LaAu<sub>2</sub>Si<sub>2</sub> [#139], element: Au by PBEsol, harmonic, at constant volume => harmonic heat capacity at 298 K by PBEsol 116.5 J/(mol K)
TaNbSn [#63], element: Sn by PBEsol, harmonic => ratio of the lowest phonon gap's upper edge to its lower (1 if there is no gap) by PBEsol 1, zero-point energy by PBEsol 28.0 meV per atom, vibrational entropy at 298 K by PBEsol 104.7 J/(mol K), mean frequency of Sn's vibrations by PBEsol 146 cm⁻¹, mean force constant of Sn by PBEsol 161 N/m, root-mean-square displacement of Sn along one axis at 0 K by PBEsol 0.0331 Å
rock-salt RbF by GGA-PBE => mean linear thermal expansion coefficient at 300 K 39.17 10⁻⁶/K, mean Grüneisen parameter at 300 K 1.715, heat capacity at constant pressure at 300 K 51.26 J/(mol K), entropy at 298.15 K 83.82 J/(mol K); vs experimental value: linear thermal expansion coefficient = 27.5 10⁻⁶/K (295 K), Grüneisen parameter = 1.41 (298.15 K, thermodynamic), heat capacity = 50.5 J/(mol K) (298 K), standard entropy = 75.3 J/(mol K) (rock-salt, 298 K)
AlBAs<sub>2</sub> [#115] by PET-OMAD-S (machine-learned potential) => entropy at 298.15 K 92.96 J/(mol K)
Ga<sub>4</sub>SnTeSe<sub>3</sub> [#62] by a learned potential, harmonic, on a structure that the potential relaxed and DFT didn't => ratio of the lowest phonon gap's upper edge to its lower (1 if there is no gap) by a learned potential 1.06, zero-point energy by a learned potential 28.3 meV per atom, vibrational entropy at 298 K by a learned potential 333.0 J/(mol K)
MgAl<sub>2</sub>S<sub>4</sub> [#121] by PET-OMAD, quasi-harmonic to first order, at constant pressure (on a structure that the potential relaxed and DFT didn't) => heat capacity at constant pressure at 300 K by a learned potential 149.8 J/(mol K)
Li6AuZn [Pm-3] by a learned potential, quasi-harmonic to first order, at constant pressure, on a structure that the potential relaxed and DFT didn't => heat capacity at constant pressure at 300 K by a learned potential 185.6 J/(mol K)
NaYF4 [P3] by PET-MAD, by thermodynamic integration => melting point by a universal potential 1039 K, heat of fusion by a universal potential 58.8 kJ/mol, change of volume on melting by a universal potential 16.6 %
Nb<sub>2</sub>MoB<sub>6</sub> [#166] by GGA-PBEsol => mean linear thermal expansion coefficient at 300 K 8.246 10⁻⁶/K, mean Grüneisen parameter at 300 K 2.419, heat capacity at constant pressure at 300 K 152.91 J/(mol K), entropy at 298.15 K 136.17 J/(mol K)
Ag<sub>2</sub>InGaS<sub>4</sub> [#82], element: Ag by a learned potential, harmonic, at constant volume, on a structure that the potential relaxed and DFT didn't => harmonic heat capacity at 298 K by a learned potential 181.6 J/(mol K)
MoW2 [I4/mmm] by PET-OMAD-S (machine-learned potential) => lowest optical phonon at the zone centre (negative if imaginary) 143.8 cm⁻¹, mean linear thermal expansion coefficient at 300 K 5.263 10⁻⁶/K, thermal expansion coefficient across the c axis at 300 K 5.214 10⁻⁶/K, thermal expansion coefficient along the c axis at 300 K 5.361 10⁻⁶/K, mean Grüneisen parameter at 300 K 1.788, heat capacity at constant pressure at 300 K 71.31 J/(mol K)
BeMnAl<sub>2</sub>O<sub>6</sub> [#4] by PET-OMat, harmonic (on a structure that the potential relaxed and DFT didn't) => ratio of the lowest phonon gap's upper edge to its lower (1 if there is no gap) by a learned potential 1.06, zero-point energy by a learned potential 89.7 meV per atom, vibrational entropy at 298 K by a learned potential 113 J/(mol K), harmonic heat capacity at 298 K by a learned potential 162 J/(mol K)
MoNiP [#189], double counting: fixed, kelvin: 600 by PBEsol+DMFT at 600 K with a fixed double counting => magnetic ions' share of the states at the poorer edge of the gap by DMFT, taken as 0 if there is no gap or a wide band sets it 0.0 %, electronic heat capacity coefficient by DMFT 6.9 mJ/(mol K²)
La<sub>2</sub>O<sub>2</sub>Se [#164] by PET-OMAD-S (machine-learned potential) => mean linear thermal expansion coefficient at 300 K 11.35 10⁻⁶/K, mean Grüneisen parameter at 300 K 1.436, heat capacity at constant pressure at 300 K 115.90 J/(mol K), entropy at 298.15 K 159.10 J/(mol K)
rock-salt PbSe [Fm-3m], at 4 GPa by GGA-PBE => mean linear thermal expansion coefficient at 300 K 13.42 10⁻⁶/K, mean Grüneisen parameter at 300 K 1.763, heat capacity at constant pressure at 300 K 50.04 J/(mol K), entropy at 298.15 K 97.24 J/(mol K); vs experimental value: PbSe (Fm-3m) at ambient pressure: Grüneisen parameter = 2 (powder, 298 K, thermodynamic); PbSe (NaCl type, Fm-3m) at ambient pressure: heat capacity = 50.3 J/(mol K) (300 K); PbSe (clausthalite, Fm-3m) at ambient pressure: standard entropy = 97.9 J/(mol K) (298 K); PbSe (cubic, Fm-3m) at ambient pressure: linear thermal expansion coefficient = 19.4 10⁻⁶/K (300 K)
RbLiSe [#129] by PET-OMAD-S (machine-learned potential) => lowest optical phonon at the zone centre (negative if imaginary) 68.35 cm⁻¹, mean linear thermal expansion coefficient at 300 K 28.89 10⁻⁶/K, thermal expansion coefficient across the c axis at 300 K 35.67 10⁻⁶/K, thermal expansion coefficient along the c axis at 300 K 15.34 10⁻⁶/K, mean Grüneisen parameter at 300 K 1.304, heat capacity at constant pressure at 300 K 72.54 J/(mol K)
Li<sub>3</sub>CoMnO<sub>5</sub> [#12] by harmonic phonons (r²SCAN+U, with PBEsol+U's Born charges) => ratio of the lowest phonon gap's upper edge to its lower (1 if there is no gap) by r2SCAN+U 1, zero-point energy by r2SCAN+U 78.6 meV per atom, vibrational entropy at 298 K by r2SCAN+U 131 J/(mol K), harmonic heat capacity at 298 K by r2SCAN+U 176 J/(mol K)
β-cristobalite-type GeO<sub>2</sub> [#122] by PET-OMAD-S (machine-learned potential) => lowest optical phonon at the zone centre (negative if imaginary) 153.1 cm⁻¹, mean linear thermal expansion coefficient at 300 K 1.032 10⁻⁶/K, mean Grüneisen parameter at 300 K 0.043, heat capacity at constant pressure at 300 K 53.40 J/(mol K), entropy at 298.15 K 58.89 J/(mol K); vs experimental value: GeO2 (amorphous): linear thermal expansion coefficient = 7.6 10⁻⁶/K (298 to 573 K); GeO2 (hexagonal, P3121): heat capacity = 12.45 cal/(mol K) (298.15 K); GeO2 (phase not stated): standard entropy = 55 J/(mol K) (298 K); GeO2 (rutile, P42/mnm): Grüneisen parameter = 1.166 (293 K, thermal, from Hill average bulk modulus, ultrasonic pulse)
fcc Ag by GGA-PBE => mean linear thermal expansion coefficient at 300 K 21.29 10⁻⁶/K, mean Grüneisen parameter at 300 K 2.531, heat capacity at constant pressure at 300 K 25.78 J/(mol K), entropy at 298.15 K 44.31 J/(mol K); vs experimental value: linear thermal expansion coefficient = 19.6 10⁻⁶/K (298 to 373 K), Grüneisen parameter = 2.38 (fcc, 293 K), heat capacity = 25.9 J/(mol K), standard entropy = 42.55 J/(mol K) (native silver, 298 K)
InBP<sub>2</sub> [#156] by GGA-PBEsol => lowest optical phonon at the zone centre (negative if imaginary) 69.50 cm⁻¹, mean linear thermal expansion coefficient at 300 K 3.642 10⁻⁶/K, thermal expansion coefficient across the c axis at 300 K 3.036 10⁻⁶/K, thermal expansion coefficient along the c axis at 300 K 4.855 10⁻⁶/K, mean Grüneisen parameter at 300 K 0.473, heat capacity at constant pressure at 300 K 82.28 J/(mol K)
WC-type MoP, external pressure of 2 GPa by GGA-PBEsol => mean linear thermal expansion coefficient at 300 K 4.945 10⁻⁶/K, thermal expansion coefficient across the c axis at 300 K 4.994 10⁻⁶/K, thermal expansion coefficient along the c axis at 300 K 4.847 10⁻⁶/K, mean Grüneisen parameter at 300 K 1.437, heat capacity at constant pressure at 300 K 42.52 J/(mol K), entropy at 298.15 K 40.46 J/(mol K)
double perovskite Ca<sub>2</sub>MgWO<sub>6</sub> by PET-MAD corrected by r²SCAN, by thermodynamic integration => heat of fusion by a potential corrected by DFT 196 kJ/mol, change of volume on melting by a potential corrected by DFT 22.2 %, melting point 2102 K
WO2 [P21] by PBEsol, quasi-harmonic to first order, at constant pressure => heat capacity at constant pressure at 300 K by PBEsol 54.6 J/(mol K); vs experimental value: WO2 (P21/c): heat capacity = 56.1 J/(mol K) (298 K)
Rb<sub>2</sub>Sr(TeO<sub>3</sub>)<sub>2</sub> [#148] by PBEsol, quasi-harmonic to first order, at constant pressure, with the electrons' part, if any => heat capacity at constant pressure at 300 K by PBEsol 241 J/(mol K)